{"formula": "Mn2Si(P2O7)2", "sg": "C2/c", "xc": "r2SCAN+U", "B/G": 1.45, "P-wave velocity VP [km/s]": 6.13, "speed of sound (transverse waves) [km/s]": 3.67, "average sound velocity [km/s]": 4.06, "θD [K]": 521, "κ_min [W/(m·K)]": 1.4}
{"formula": "monoclinic AuAs2Te", "sg": "P2/m", "xc": "DFT (r2SCAN)", "D(EF) [per eV per atom]": 0.40}
{"formula": "a-La0.53Al0.29Sr0.18O1.1N0.21", "xc": "r2SCAN+rVV10", "remark": "a learned potential made the glass", "k_min(300 K) in the Cahill-Pohl model [W/(m·K)]": 0.75, "high-temperature k_min from the Cahill model [W/(m·K)]": 0.82, "longitudinal sound velocity vl [km/s]": 4.75, "vT [km/s]": 2.36}
{"formula": "monoclinic Ca2Mg3In2", "sg": "C2/m", "xc": "DFT (r2SCAN)", "average Bader volume of Ca [Å³]": 16.9, "average Bader volume of Mg [Å³]": 16.6, "average Bader volume of In [Å³]": 54.9}
{"formula": "tetragonal TiVMoO6", "sg": "P42nm", "xc": "hybrid DFT (HSE06)", "ion-clamped dielectric constant": 6.86, "optical index n": 2.62, "n_max − n_min": 0.029, "reflectance R (hν < Eg)": 0.200, "high-frequency polarizability α∞ [Å³ per formula unit]": 15.2}
{"formula": "monoclinic C5H4AgF3N2O3S", "sg": "C2/c", "xc": "r2SCAN+rVV10", "energy separation between the two highest valence bands [eV]": 0.00}
{"formula": "BaMg2Ga2N4", "sg": "P4/m", "xc": "DFT (r2SCAN)", "calculated density [g/cc]": 5.27, "cohesive energy [eV/atom]": 4.16}
{"formula": "Pb2GdTaO6", "sg": "C2/m", "xc": "DFT (r2SCAN)", "shortest Ta–O bond length [Å]": 1.98, "shortest Gd–O bond length [Å]": 2.29, "shortest Pb–O bond length [Å]": 2.53}
{"formula": "TiCuGe", "sg": "Pnma", "xc": "DFT (r2SCAN)", "Drude plasma energy [eV]": 2.5, "rms Fermi velocity [×10⁶ m/s]": 0.24, "total density of states at EF (spin up + spin down) [per eV per atom]": 0.59, "λe-ph": 0.31, "transport EPC parameter": 0.32, "phonon energy ħω where cumulative λtr(ω) reaches λtr/2 [meV]": 21}
{"formula": "monoclinic AcMnTeO6", "sg": "Cc", "xc": "r2SCAN+U", "average Bader volume of Mn [Å³]": 8.0, "average Bader volume of Ac [Å³]": 22.7, "average Bader volume of Te [Å³]": 8.5, "average Bader volume of O [Å³]": 14.8}
{"formula": "AlVF5", "sg": "Immm", "xc": "r2SCAN+U", "remark": "has imaginary modes", "wavenumber of the most imaginary phonon mode [cm⁻¹]": -53, "high-frequency edge of the phonon DOS [cm⁻¹]": 808, "highest Γ-point LO phonon wavenumber [cm⁻¹]": 808}
{"formula": "monoclinic In3HfBr7", "sg": "Cm", "xc": "r2SCAN+rVV10", "formation energy relative to the convex hull [meV/atom]": 56, "cohesive energy [eV/atom]": 3.37, "calculated density [g/cc]": 4.73, "spin-orbit-corrected formation energy per atom [eV/atom]": -1.088}
{"formula": "triclinic BiMn2SnO6", "sg": "P1", "xc": "r2SCAN+U", "formation energy relative to the convex hull [meV/atom]": 84, "calculated density [g/cc]": 7.03, "spin-orbit-corrected formation energy per atom [eV/atom]": -1.736}
{"formula": "cubic FeCoRuAl", "sg": "F-43m", "case": "recoil-free γ-ray resonance absorption by ruthenium-99", "xc": "DFT (r2SCAN)", "δ(Ru) relative to metallic Ru [mm/s]": -0.26, "Ru Mössbauer quadrupole coupling constant e²qQ [mm/s]": 0.00}
{"formula": "rhombohedral Ce4Si3S12", "sg": "R3c", "xc": "DFT (r2SCAN)", "zz component of the Si electric-field-gradient tensor in its principal axis system [×10²¹ V/m²]": 2.02, "Si quadrupolar asymmetry parameter ηQ": 0.70}
{"formula": "tetragonal V2FeIr9", "sg": "P4/mmm", "xc": "r2SCAN with spin–orbit coupling", "orbital moment per Fe atom (M ∥ a) [μ_B]": 0.078, "V orbital moment for magnetization along the c axis [μ_B]": -0.008}
{"formula": "baddeleyite-type HfO2", "case": "N_O–Sc_Hf pair", "xc": "hybrid DFT (HSE06)", "remark": "N_O–Sc_Hf(+3) has rearranged away from the named sites", "E(3+/2+) - E_VBM [eV]": 1.50, "E_CBM - E(3+/2+) [eV]": 4.19}
{"formula": "tetragonal KSn2Br5", "sg": "I4/mcm", "xc": "r2SCAN+rVV10 and r2SCAN", "electron polaron coupling constant α": 4.74, "electron-polaron binding energy Eb [meV]": 71, "hole Fröhlich coupling constant": 7.30, "effective LO phonon energy ħω_LO [meV]": 15}
{"formula": "LiSrPuBr6", "sg": "P-31c", "xc": "r2SCAN+U", "ΔHf [eV/atom]": -2.06}
{"formula": "cubic ScCo2In", "sg": "Fm-3m", "xc": "DFT (r2SCAN)", "magnetization M [μB/atom]": 0.00}
{"formula": "alpha-BiNbO4", "measured": "volume = 13.83 Å³/atom (diffraction)", "xc": "DFT (r2SCAN)", "mean atomic volume [Å³/atom]": 14.0}
{"formula": "orthorhombic MgZn2Be3Te6", "sg": "Pna21", "xc": "r2SCAN+rVV10", "ΔHf [eV/atom]": -0.56}
{"formula": "LaYIr2B2N2", "sg": "P4mm", "xc": "DFT (r2SCAN)", "mean atomic volume [Å³/atom]": 13.6}
{"formula": "tetragonal TiTaIn2", "sg": "P4/mmm", "xc": "hybrid DFT (HSE06)", "lowest optical-branch frequency at the BZ center (negative for an imaginary mode) [cm⁻¹]": 89.61}
{"formula": "trigonal SiSb4Te7", "sg": "P-3m1", "xc": "r2SCAN+rVV10", "mean atomic volume [Å³/atom]": 31.5}
{"formula": "P6/mmm YCu5(11-21) on F-43m CdTe(110)", "xc": "r2SCAN+rVV10", "shortest interfacial contact distance [Å]": 2.52, "interface dipole [eV]": -0.301}
{"formula": "tetragonal Ti5NbBi2", "sg": "I4/mmm", "xc": "DFT (r2SCAN)", "magnetization M [μB/atom]": 0.00}
{"formula": "monoclinic MgSc2I6", "sg": "C2/m", "xc": "r2SCAN+rVV10", "⟨q_Bader⟩(Mg) [e]": 1.67, "⟨q_Bader⟩(Sc) [e]": 1.48, "⟨q_Bader⟩(I) [e]": -0.77}
{"formula": "a-Ge19Sb27Se54 (at.%)", "xc": "r2SCAN+rVV10", "remark": "a learned potential made the glass; this method failed its lab check; its conductivities tend to be low", "AF thermal conductivity at 600 K [W/(m·K)]": 0.164}
{"formula": "a-SiO2–P2O5 (93 mol% SiO2, 7 mol% P2O5)", "xc": "r2SCAN+rVV10", "remark": "a learned potential made the glass; the cells have voids; this method failed its lab check; its conductivities tend to be low", "Allen-Feldman thermal conductivity at 300 K [W/(m·K)]": 0.858, "thermal diffusivity coefficient at 300 K [mm²/s]": 0.528}
{"formula": "monoclinic Sr3Ga2P4", "sg": "C2/c", "xc": "HSE06 with spin–orbit coupling", "undoped electrical conductivity over relaxation time along the best-conducting direction at 900 K [×10¹⁸ per Ω m s]": 0.00015, "second-largest principal value of intrinsic σ/τ at 900 K [×10¹⁸ per Ω m s]": 8.3e-05, "σ3/τ (undoped, 900 K) [×10¹⁸ per Ω m s]": 6.3e-05}
{"formula": "R-3m NaN3(01-12) on P-3m1 La2O3(01-11)", "xc": "r2SCAN+rVV10", "interface separation energy [J/m²]": 0.44, "shortest interfacial contact distance [Å]": 2.27, "interface dipole [eV]": -0.57}